Computed values

compound & space group & system & method & remark & result & experiment \\
\hline
Sc4Cu2ZnAl & No. 166 & - & r²SCAN & - & bulk modulus B_0 88 GPa & - \\
melt-quenched amorphous Ga19Ge47Se34 & - & - & r2SCAN+rVV10 & a learned potential made the glass; its conductivities tend to be high & amorphous limit of thermal conductivity (Cahill–Pohl) at room temperature 0.49 W m-1 K-1; Cahill-Pohl minimum thermal conductivity at high temperature 0.52 W m-1 K-1; longitudinal acoustic (LA) sound velocity v_LA 3.66 km/s; shear wave speed 2.10 km/s & - \\
CaMg5Sb4 & No. 164 & - & r2SCAN+rVV10 & - & splitting of the top two valence bands 0.20 eV & - \\
2H-WS2 & - & Ti on the W site & r2SCAN+rVV10 with HSE06 band edges & - & (0/−) thermodynamic transition level above the valence band edge 0.34 eV; (0/−) thermodynamic transition level below the conduction band edge 1.23 eV; (−/2−) thermodynamic transition level above the valence band edge 0.85 eV; (−/2−) thermodynamic transition level below the conduction band edge 0.73 eV & - \\
Heusler Co2TiSn & Fm-3m & - & PBE+D3 & - & μ_spin(Co) 1.04 μ_B; μ_spin(Ti) 0.01 μ_B & ordered moment = 1.03 μB (for Co, Moment per Co) \\
In3Se2S2 & No. 12 & -4.5% isotropic strain within the (001) plane & PBEsol & without LO-TO splitting & ω_max(Γ) 262 1/cm & - \\
CuZn3InS5 & No. 1 & Mg on the In site, Wyckoff site 1a, (x, y, z) = (0.5, 0.06, 0.8), atomic chemical potentials minimizing the defect formation energy & r2SCAN with HSE06 band edges & - & energy of defect formation with the Fermi level at the gap centre 0.05 eV & - \\
SrMgB12 & No. 123 & - & r²SCAN & - & Bader partial charge averaged over Sr sites 1.55 e; Bader partial charge averaged over Mg sites 1.77 e; Bader partial charge averaged over B sites -0.28 e & - \\
Ca2MgO3 & No. 164 & temperature: 300 K & r²SCAN & - & cubic-to-harmonic force ratio in percent at classical thermal displacements 13; four-phonon percentage of the total scattering rate of heat-carrying phonons 12; percent of lattice heat conduction due to interband phonon tunneling 3 & - \\
Y2Zr2O2N2I3F & No. 12 & - & HSE06 & - & computed electronic band gap 2.20 eV & - \\
Ba31ScO31N & P4mm & - & r2SCAN0 & - & total magnetic moment per atom 0.00 Bohr magnetons per atom & - \\
AgGaSO5 & No. 15 & - & r2SCAN+D3(BJ)-ATM & - & computed minimum direct band gap 2.685 eV & - \\